First-principles data

K2Ca3Si3O10 [C2/c] | r2SCAN meta-GGA | energy above the hull (EAH): 0.0 meV per atom | cohesive energy: 5.86 eV/atom | density ρ: 3.10 g/cc
Pb2USe4 [Pbam] | r²SCAN+rVV10 | energy above the hull (EAH): 28 meV per atom | cohesive energy: 4.30 eV/atom | density ρ: 7.64 g/cc | formation energy per atom including spin-orbit coupling: -0.948 eV/atom
infinite-layer SrNiO₂ | optB88-vdW | atomic volume: 13 Å^3/atom [experiment: SrNiO2 (Cmcm): volume 14.34 Å³/atom (diffraction)]
TaO₂ [Pbca, #61], conduction electrons | r²SCAN + SOC (remark: The undoped crystal's own electrons and holes change the coefficient by 10 μV/K or more up to 10²⁰ per cm³ at 300 K, up to 10²⁰ at 600 K and up to 10²⁰ at 900 K, and the second set's often at heavier doping and lower temperature too. Those values hang on the overlap, and on giving electrons and holes the same relaxation time. r2SCAN can close a real gap) | thermoelectric power (TEP) at 300 K with doping of 1e+18 per cubic centimetre: -31 μV K⁻¹ | thermoelectric power (TEP) at 300 K with doping of 1e+19 per cubic centimetre: -37 μV K⁻¹ | thermoelectric power (TEP) at 300 K with doping of 1e+20 per cubic centimetre: -67 μV K⁻¹ | thermoelectric power (TEP) at 300 K with doping of 1e+21 per cubic centimetre: -24 μV K⁻¹
CuBe₆ [R3̄, #148], spin-orbit: if heavy | isotropic Eliashberg theory in r²SCAN | isotropic Migdal–Eliashberg critical temperature: 0.1 K
BaCe2O4 [Cmcm] | DFT (PBEsol) | largest local spin magnetic moment μ_spin: 0.766 μ_B
La₅InGa₄ [P4/mmm, #123] | r2SCAN meta-GGA | C11: 75.4 GPa | C12: 43.1 GPa | C13: 47.1 GPa | C33: 72.4 GPa | C44: 41.5 GPa | C66: 43.0 GPa
Pnma SrNbO3(101) on Cmcm AgCuS(010) | r²SCAN+rVV10 | shortest interfacial contact distance: 2.76 angstrom | interface dipole Δ: -2.61 eV
La₁.₅Y₁.₅Ru [Pnma, #62], statistically disordered mixed crystal | r2SCAN meta-GGA (remark: The cell didn't keep the structure that is given, since the atoms of one kind of site moved 0.26 Å together, so its values are those of a distorted form) | mean bond length dav(Y–Ru): 2.91 angstrom | mean bond length dav(La–Ru): 2.88 angstrom
K₂NpS₄ [I4/mmm, #139] | r²SCAN+rVV10 | main component Vzz of the EFG tensor at K: -0.46 ×10²¹ V/m² | quadrupole asymmetry parameter for potassium: 0.00 | magnitude of CQ(K): 0.674 MHz | highest NQR transition frequency for K: 0.337 MHz
Zr₆CoSb₂ [P6̄2m, #189] | r2SCAN meta-GGA | shear modulus μ: 71 GPa | Young's modulus E: 178 GPa
MgCoNi [Imma, #74] | r2SCAN meta-GGA | (ρλ)_max (worst transport axis): 14.0 ×10⁻¹⁶ Ω m² | spin polarization P of the electric current: 51 %
PtZn₄ [I4/m, #87] | r2SCAN meta-GGA | shear modulus μ: 53.5 GPa | Young's modulus E: 142 GPa | Poisson ratio (ν): 0.33 | density ρ: 10.9 g/cc | modulus of hydrostatic compression: 135 GPa | A^U: 0.93
NiCoS₄ [P2/m, #10] | r²SCAN+rVV10 | mean interband ε″ (800–2500 nm): 25
Na2BiTi2TaO3F12 [Cc] | HSEsol | atomic volume: 14 Å^3/atom
Cs₂Ti(IO₃)₆ [R3̄, #148] | r2SCAN meta-GGA | main component Vzz of the EFG tensor at Cs: 4.23 ×10²¹ V/m² | quadrupole asymmetry parameter for cesium: 0.00 | magnitude of CQ(Cs): 0.351 MHz | highest NQR transition frequency for Cs: 0.075 MHz | main component Vzz of the EFG tensor at Ti: 0.008 ×10²¹ V/m² | quadrupole asymmetry parameter for titanium: 0.00
K₂GaAlF₆ [R3̄, #148] | r2SCAN meta-GGA | conduction-band effective mass: 1.40 m_0
Sc3SiC [Cmcm] | r2SCAN meta-GGA | nearest-neighbour Sc–C distance: 2.28 angstrom | nearest-neighbour Sc–Si distance: 2.83 angstrom
YIr₂ on a c-BN(110) substrate | r2SCAN meta-GGA | interface energy per unit area: 3.92 J m⁻²
Y₄Ru₂Au [R3̄m, #166] | r2SCAN meta-GGA | nearest-neighbour Y–Ru distance: 2.90 angstrom | nearest-neighbour Y–Au distance: 3.02 angstrom
MnPd₃O₈ [R3̄m, #166] | HSE06 hybrid DFT | calculated lowest direct bandgap: 3.12 eV
Th(100) [Fm3̄m]/TaC(100) [Fm3̄m] interface | r²SCAN+rVV10 | interfacial work of separation: 2.66 J m⁻² | shortest interfacial contact distance: 2.61 angstrom | V_CPD: 0.00212 eV
Sc5Co2Ni [I4/mcm] | r2SCAN meta-GGA | atomic volume: 18 Å^3/atom
WCu₂In [P4/mmm, #123] | HSE12s+SOC | atomic volume: 15 Å^3/atom
Zr₄In₂CO [P3̄m1, #164] | r2SCAN meta-GGA | mean interband ε″ (800–2500 nm): 38
Sr₂PtAuP₂ [P6̄m2, #187] | r2SCAN meta-GGA | interband contribution to ε2 at 0.5 eV: 0.50 | interband contribution to ε2 at 0.75 eV: 5.5 | interband contribution to ε2 at 1 eV: 9.0 | interband contribution to ε2 at 1.25 eV: 22 | interband contribution to ε2 at 1.5 eV: 15 | interband contribution to ε2 at 2 eV: 8.5
Cr₂O₃(011̄2) [R3̄c]/CdCN₂(011̄2) [R3̄m] interface | r²SCAN+rVV10 | interfacial work of separation: 1.02 J m⁻² | shortest interfacial contact distance: 2.09 angstrom | interface dipole Δ: 0.816 eV
ErMgNi [P6̄2m, #189], without spin polarization | r2SCAN meta-GGA | density ρ: 7.17 g/cc | electronic DOS g(EF): 0.818 per eV per atom
Sr₃RuO₆ [R3̄, #148], calculated at 600 K | r2SCAN meta-GGA | third-order force as a percentage of the second-order force for classical thermal displacements: 23 | percent of heat-carrying phonon scattering due to four-phonon processes: 8 | coherence contribution to lattice thermal conductivity in percent: 19
In2GaVO6 [R3], at 600 K | r²SCAN+U | median mean free path of heat-carrying phonons: 16 nm | v_median of heat-carrying phonons: 3.2 km s⁻¹ | median relaxation time of heat-carrying phonons: 4.6 ps
HBO₂ [Cc, #9] | r2SCAN meta-GGA | density ρ: 2.64 g/cc | energy relative to competing phases: 63 meV per atom | cohesive energy: 5.50 eV/atom [experiment: HBO2 (I, cubic, P-43n): density 2.486 g/cm³]
alpha-TiNI | HSE06 + SOC | thermopower of the undoped material at 300 K assuming DOS-proportional scattering: 428 μV K⁻¹ | thermopower of the undoped material at 600 K assuming DOS-proportional scattering: 129 μV K⁻¹ | thermopower of the undoped material at 900 K assuming DOS-proportional scattering: 10 μV K⁻¹